Computed values

CaGe2PtSi (No. 107), +2.4% biaxial strain in the (110) plane / SCAN / theoretical band gap 0.00 eV
As2Sr5Te2 (No. 63) / DFT-HSE06 / theoretical band gap 1.65 eV
Fe3In (Pm-3m) / HISS / theoretical band gap 0.00 eV
HfO6Sn2 (No. 162) / DFT (LDA) / theoretical band gap 2.91 eV
HfB (Cmcm), (001) surface, 9.6 Å film / DFT-r2SCAN / theoretical band gap 0.00 eV; vs experimental value: bulk HfB (phase not stated): band gap = 0 eV (a metal, no gap)
H6Mg2Sr (No. 123), at 8 GPa / DFT-HSE06 / theoretical band gap 3.69 eV
Ge2SbScTe5 (No. 8) / WC (remark: doubtful) / theoretical band gap 0.36 eV
MnC6O6N2H6S2F6 (P-1) / r2SCAN+U+rVV10 / theoretical band gap 4.59 eV
Ta2NiGe (P-1) / DFT-r2SCAN / theoretical band gap 0.00 eV
La2FeAlO6 (I4/m), +3% biaxial strain in the (001) plane, other dimensions held / r2SCAN+rVV10 (remark: not the ground state) / theoretical band gap 1.47 eV
O6SrW2 (No. 12), -1.5% biaxial strain in the (001) plane, other dimensions held / DFT-PBEsol / theoretical band gap 1.24 eV
TmScS3 (Pnma) / DFT-HSE06 (remark: 4f levels left out) / theoretical band gap 2.69 eV
Sr2SH2 (P-3m1), on the lattice of Ba2SH2 / r2SCANh / theoretical band gap 2.99 eV
FeGeRh2 (No. 139), spins up-up-down / DFT-r2SCAN / theoretical band gap 0.00 eV
Zn0.875Pt0.125O (No. 186), random alloy / DFT-HSE06 (remark: The cell didn't keep the structure that is given, since its atoms moved up to 1.1 Å from their sites, so its values are those of a distorted form) / theoretical band gap 1.18 eV
Gd2NiRu3 (R-3m) / DFT-HSE06 / theoretical band gap 0.00 eV
Mo2SSe3 (Pmn21) / HSE06+D3 / theoretical band gap 1.48 eV
Cl6MgMnNa2 (No. 146) / DFT-HSE06 / theoretical band gap 5.67 eV
HO3RbS (No. 2) / B3LYP / theoretical band gap 6.75 eV
Br5CuMn2 (No. 8) / DFT-HSE06 / theoretical band gap 3.54 eV
As2Ce2O2PdTi (No. 115) / DFT-HSE06 / theoretical band gap 0.63 eV
Au3MnTe4 (No. 215) / DFT-HSE06 / theoretical band gap 0.00 eV
C2N2VW3 (No. 166) / DFT-HSE06 / theoretical band gap 0.00 eV
LaNb2Ni9 (No. 166) / DFT-r2SCAN / theoretical band gap 0.00 eV
N3Sr2Ta (No. 15) / DFT-HSE06 / theoretical band gap 3.52 eV
nickel orthotellurate (No. 14) / DFT-HSE06 / theoretical band gap 3.48 eV; vs experimental value: Ni3TeO6 (R3): optical gap = 2.6 eV (roughly, the onset of strong interband transitions, at 4.2 and 300 K, from optical transmittance, on a single crystal)
CaCl5Rb2Tl (No. 123) / DFT-HSE06 / theoretical band gap 4.52 eV
Cr6TaV5 (No. 65) / DFT-r2SCAN / theoretical band gap 0.00 eV
Na3NpO6Sr2 (No. 12) / DFT-HSE06 / theoretical band gap 3.12 eV
monoclinic nickel tungstate, on the r2SCAN+U structure / G₀W₀@r2SCAN+U / theoretical band gap 4.15 eV; vs experimental value: band gap = 3.0 eV (monoclinic wolframite, powder, 300 K, optical absorption)
Cu2FeO4 (No. 74) / DFT-HSE06 / theoretical band gap 1.49 eV
BaRbSb (No. 194) / DFT-HSE06 / theoretical band gap 0.45 eV